When Ba₂Co₂O₅ [Cc, no. 9] is calculated with r2SCAN+U, the mass density is 5.53 g/cm³.
We ran r2SCAN, of the electrons alone, at long wavelengths on Ca₄Si₉O₁₉F₆ [P2, no. 3] and found that its real part of the refractive index is 1.522 and its birefringence magnitude is 0.010.
When NaPd₂H₂ [I4/mmm, no. 139] is calculated with DFT-r2SCAN, the mass density is 7.18 g/cm³, the signed distance to the hull of all other phases (positive above) is 71 meV/atom and the D(EF) is 0.17 per eV per atom.
When TlSrLaWO₆ [F4̄3m, no. 216] is calculated with PET-OMat-S (machine-learned potential), the lowest optical phonon frequency at Γ (imaginary shown as negative) is -146.9 cm-1.
When RbBi₂F₇ [Cmm2, no. 35] is calculated with DFT-r2SCAN, the net magnetic moment μ is 0.00 μ_B/atom.
When K₂CuScF₆ [Fm3̄m, no. 225] is calculated with DFT-HSE06, the calculated VBM–CBM gap is 3.46 eV.
We ran DFT-r2SCAN on ScHf₃N₅ [Cm, no. 8] and found that its net magnetic moment μ is 0.00 μ_B/atom.
When Mo2Se3Te [P3m1] (+1.6% biaxial strain in the (0001) plane, other dimensions held) is calculated with PBEsol0, the calculated min. direct gap is 2.091 eV. Measurements on Mo2Se3Te (alloy, P63/mmc) find an optical gap of 1.42 eV (1 layer, photoluminescence peak).
We ran DFT-HSE06 on Fr₄SnPo₂Se [C2/c, no. 15] and found that its calculated direct gap Eg^dir is 2.04 eV.
When In₂AlP₃ [P3m1, no. 156] is calculated with GLLB-SC, the calculated min. direct gap is 2.332 eV.
We ran rev-vdW-DF2 on ordered CsI₀.₂₅Br₀.₇₅ [Im3̄m, no. 229] and found that its mass density is 4.53 g/cm³ and its signed distance to the hull of all other phases (positive above) is -10 meV/atom.
When BaZrSe₂ [P4/mmm, no. 123] is calculated with DFT-r2SCAN, the transparency bandwidth above the lowest plasmon energy is 0.00 eV, the spectral bandwidth of optical hyperbolicity is 0.31 eV, the CIELAB chroma C*ab is 22, the perceptual lightness L* is 50, the a* (redness/greenness) is 22 and the b* value is 2.